* SrTiO3 (P21/m), at 600 K: r2SCAN phonon frequency at which cumulative κ_lat reaches 50% of the total 62 cm^-1, phonon frequency at which cumulative κ_lat reaches 90% of the total 506 cm^-1
* LaPtAl5 (P4/mmm): r2SCAN shear modulus G 62.0 GPa, Young's modulus 152 GPa, Poisson's ratio σ 0.22, theoretical density 5.71 g cm⁻³, bulk modulus B 91.6 GPa, universal elastic anisotropy index 0.20
* CeSF (cerium fluorosulfide) (P63/mmc): PBEsol V/N 17.9 Å³ per atom; vs lab value: CeSF (P4/nmm): volume 18.45 Å³/atom (diffraction)
* Y3AuAl2 (P4/mmm): r2SCAN ε2^inter(0.5 eV) 32, ε2^inter(0.75 eV) 26, ε2^inter(1 eV) 28, ε2^inter(1.25 eV) 29, ε2^inter(1.5 eV) 29, ε2^inter(2 eV) 23
* Zr2NiAl5 (Pbam): r2SCAN unscreened Drude ħω_p 3.65 eV, minimum unscreened plasma energy over polarizations 3.42 eV, lowest bulk plasmon energy 16.73 eV, solar absorptance of an opaque sample 46 %, T_lum (film thickness 10 nm) 23 %, width of the hyperbolic region 0.00 eV
* SrSnIrO6 (P-31c): r2SCAN averaged Sr self-IFC 90 N/m, averaged Sn self-IFC 388 N/m, averaged Ir self-IFC 750 N/m, averaged O self-IFC 216 N/m
* Co5PdS8 (F-43m): r2SCAN ε2^inter(0.5 eV) 32, ε2^inter(0.75 eV) 53, ε2^inter(1 eV) 21, ε2^inter(1.25 eV) 13, ε2^inter(1.5 eV) 12, ε2^inter(2 eV) 15
* C14 Laves phase KNa2: r2SCAN ωp 3.95 eV, root-mean-square Fermi velocity 7.35 ×10⁵ m/s, λ × ρ0 23.7 ×10⁻¹⁶ Ω m², lowest Drude plasma frequency 3.85 eV, ωp,max 3.99 eV, resistivity scaling figure of merit ρλ for the best axis 23.1 ×10⁻¹⁶ Ω m²
* Mn5AgAs2 (Amm2): r2SCAN+rVV10 E_f -0.21 eV atom⁻¹
* Hf2ZrN4 (Cmcm), (001)-oriented surface, outermost layer a half layer of ZrN, subsurface N, from the bulk band edges: r2SCAN E_vac − E_CBM 4.81 eV
* CaIrO3-type alumina: HSE06 unit-cell edge length a 2.645 Å, lattice constant b 8.837 Å, cell length c 6.959 Å, theoretical density 4.163 g cm⁻³, nearest-neighbor distance averaged over all atoms 1.859 Å, shortest Al–X distance (X in the first shell) 1.857 Å; vs lab value: Al2O3 (phase not stated): density 3.97 g/cm³ (fibre)
* Mg5Ir2 (P63/mmc): r2SCAN Ir 5d orbital occupancy per atom 8.8, occupied Ir 5d band centre relative to EF -2.16 eV
* Sr3LaB24 (Cmmm): r2SCAN 11 component of the elastic stiffness tensor in Voigt notation 453 GPa, 12 component of the elastic stiffness tensor in Voigt notation 15.8 GPa, 13 component of the elastic stiffness tensor in Voigt notation 15.8 GPa, 22 component of the elastic stiffness tensor in Voigt notation 319 GPa, 23 component of the elastic stiffness tensor in Voigt notation 149 GPa, 33 component of the elastic stiffness tensor in Voigt notation 319 GPa
* Sc7As2Te2 (Imm2): r2SCAN average atomic basin volume of scandium from Bader analysis 15.4 Å^3, average atomic basin volume of arsenic from Bader analysis 31.1 Å^3, average atomic basin volume of tellurium from Bader analysis 36.7 Å^3
* Sr3As4 (Fdd2): r2SCAN n (E ∥ a) 3.419, nb 2.997, refractive index nc (E ∥ c) 2.903
* CoNi (Pnma): r2SCAN+SOC orbital moment μL of Co for b-axis magnetisation 0.068 μ_B, orbital moment μL of Ni for b-axis magnetisation 0.041 μ_B, orbital moment μL of Co for spins parallel to the a axis 0.069 μ_B, orbital moment μL of Ni for spins parallel to the a axis 0.039 μ_B
* Sr2Pt3GaSi4 (P-4m2): r2SCAN width of the hyperbolic region 0.00 eV, average interband ε₂ between 800 and 2500 nm 30
* LiH4IO6·H2O (P-1), negative charge carriers (e⁻): HSE06+SOC Seebeck coefficient (1e+18 cm⁻³ doping, 600 K) -555 μV/K, Seebeck coefficient (1e+19 cm⁻³ doping, 600 K) -358 μV/K, Seebeck coefficient (1e+20 cm⁻³ doping, 600 K) -173 μV/K, Seebeck coefficient (1e+21 cm⁻³ doping, 600 K) -44 μV/K
* MnPd12Ag3 (P4/mmm): r2SCAN minimum Mn–Pd interatomic distance 2.74 Å, first-neighbor distance r(Pd–Pd) 2.74 Å, minimum Pd–Ag interatomic distance 2.79 Å
* IrZnIn2 (P63/mmc): optB88-vdW N(E) within ~0.2 eV of EF 0.229 states/eV per atom
* Sr2Ir2Zn3 (C2/m): r2SCAN Vzz at the Sr nucleus -10.3 ×10²¹ V/m², asymmetry parameter of the electric field gradient at Sr 0.71, size of the Sr NMR quadrupolar coupling CQ 75.7 MHz, highest Sr NQR frequency 12.1 MHz
* Mg3NiO4 (Pm-3m): PBEsol+U ωLO,max 655 cm^-1
* anatase TiO2 (I41/amd), interstitial Mg, in the growth that favours it most: r2SCAN with HSE06 band edges (remark: further charges may be stable) E_form (EF at midgap) -2.49 eV
* Pu2Cl8F (P-1): r2SCAN+rVV10 V/N 25.0 Å³ per atom
* SrLaC4 (C2/m): r2SCAN unscreened Drude ħω_p 3.64 eV, minimum unscreened plasma energy over polarizations 2.65 eV, lowest bulk plasmon energy 2.14 eV, width Δ(ħω) of the transparency band above the plasmon 0.40 eV, LSPR quality factor −ε′/ε″ (λ = 633 nm) 0.87, solar absorptance of an opaque sample 51 %
* Nb4O3N (Pm-3m): r2SCAN lowest of the three principal plasma energies 4.49 eV, plasma frequency anisotropy ωp,mid/ωp,max along the principal axes 1, integrated solar absorptance A_sol of an optically flat surface 18 %, light transmittance τv of a layer of thickness 10 nm under daylight illumination 21 %, LSPR quality factor −ε′/ε″ (λ = 633 nm) 1.41, reflectivity at 633 nm 81 %
* tetragonal Ba2OTe (001)/orthorhombic AlInN2 (100) [wurtzite (11-20)] heterointerface: r2SCAN+rVV10 with HSE06 band edges valence band offset Ev(Ba2OTe) − Ev(AlInN2) 0.26 eV, conduction band offset Ec(Ba2OTe) − Ec(AlInN2) 0.16 eV
* Cs2PbCd2Se4 (C2/m): r2SCAN+rVV10 distance to the convex hull 5 meV atom⁻¹, energy of cohesion 3.02 eV atom⁻¹, theoretical density 5.76 g cm⁻³, heat of formation with spin-orbit effects included -0.985 eV atom⁻¹
* In4NAs3 (Amm2), -2.25% biaxial strain in the (001) plane: HSE06 softest optical mode frequency at q = 0 (negative if unstable) 36.50 cm^-1
* SnP2O7 (tin(IV) pyrophosphate) (P-1), p-type carriers: HSE06+SOC (remark: The holes are so heavy that they may hop rather than move in bands, which the calculation assumes) (S²σ/τ)_max at T = 300 K 7.5 ×10¹⁰ W/(m K² s), (S²σ/τ)_max at T = 600 K 9.9 ×10¹⁰ W/(m K² s), (S²σ/τ)_max at T = 900 K 9.9 ×10¹⁰ W/(m K² s)
* KCd2AlTe4 (Pmn21): at 0 K, r2SCAN maximum rij^S 4.55 pm/V, largest n³r at constant strain 73.9 pm/V, maximum clamped n³r/ε (ε along the applied field) 7.13 pm/V
* Ca3AlAs3 (Cmce): r2SCAN+rVV10 electron density-of-states effective mass 0.55 m0, effective conduction band density of states (300 K) 1e+19 cm^-3, energy of the next conduction band above the lowest one 0.39 eV, mh* 1.1 m0, density of states effective mass of holes 1.5 m0, effective density of states in the valence band at 300 K 4.6e+19 cm^-3